{"compound": "Sr(OH)Br·4H2O", "space_group": "P-1", "method": "DFT-r2SCAN", "r2SCAN band gap before spin-orbit correction [eV]": 4.77}
{"compound": "Cu2CdSiSe2S2", "space_group": "C2", "system": "Cd 3d5/2 core level", "method": "DFT-HSE06", "BE relative to the VBM [eV]": 402.46}
{"compound": "tetragonal Ce₂Fe₂O₃S₂", "space_group": "I4/mmm", "method": "DFT-r2SCAN", "saturation magnetic polarisation Js [T]": 0.51, "electron spin polarisation at εF [%]": -100}
{"compound": "trigonal Na₅Al(PO₄)₂F₂", "space_group": "P-3", "method": "DFT-r2SCAN", "mean atomic volume [Å3/atom]": 11.5}
{"compound": "rhombohedral Au₂In₃Sn", "space_group": "R3m", "method": "DFT-r2SCAN", "Au 5d PDOS per atom integrated over occupied states": 9.5, "normalized first moment of the occupied Au 5d projected density of states about EF [eV]": -5.40, "In 5s PDOS per atom integrated over occupied states": 1.3, "normalized first moment of the occupied In 5s projected density of states about EF [eV]": -5.51, "In 5p PDOS per atom integrated over occupied states": 2.0, "normalized first moment of the occupied In 5p projected density of states about EF [eV]": -3.76}
{"compound": "monoclinic Sn₄PbGeSi₂", "space_group": "Cm", "system": "+3% biaxial strain in the (001) plane", "method": "HSEsol", "mean atomic volume [Å3/atom]": 30.0}
{"compound": "orthorhombic C₂H₃N₅O₂", "space_group": "P2₁2₁2₁", "method": "rVV10", "formation energy per atom [eV/atom]": 0.03}
{"compound": "rhombohedral Ag₂Zn₃Al₃", "space_group": "R32", "method": "r2SCAN+SOC", "formation energy per atom [eV/atom]": 0.01}
{"compound": "Fe5Pd7Se8", "space_group": "Pm", "method": "DFT-r2SCAN", "mean atomic volume [Å3/atom]": 16.6}
{"compound": "InAl3P3Sb", "space_group": "P3m1", "method": "DFT-PBEsol", "bulk modulus [GPa]": 71}
{"compound": "tetragonal BaCa₃Pd", "space_group": "I4mm", "method": "PET-OMat-S (machine-learned potential)", "formation energy per atom [eV/atom]": -0.30}
{"compound": "orthorhombic ordered Mg₀.₅Zn₀.₅S(010)", "space_group": "Pnma", "system": "3.7 Å film", "method": "DFT-r2SCAN", "remark": "doubtful: the cells may differ in a second way, such as a distortion that only some of them made, so their differences needn't come from the stated change", "surface energy σ [J/m²]": 0.46}
{"compound": "Ti2PtP2", "space_group": "P63/mmc", "method": "DFT-r2SCAN", "density of states at the Fermi energy [per eV per atom]": 0.37}
{"compound": "KTeOF3", "space_group": "P21", "method": "DFT-r2SCAN", "mean atomic volume [Å3/atom]": 19.2, "experimental value": "volume = 20.70 Å³/atom (diffraction)"}
{"compound": "cubic Cu₃IrZn₈", "space_group": "Pm-3m", "method": "DFT-r2SCAN", "bulk modulus [GPa]": 93}
{"compound": "tetragonal BaEu₄Cd", "space_group": "P4/mmm", "system": "on the lattice of BaEu4Y", "method": "DFT-r2SCAN", "remark": "doubtful: it relaxed to a cell whose proportions differ from the given one's by over 8%", "minimum optical phonon frequency ω_min at the Γ point (imaginary modes negative) [cm⁻¹]": 29.67}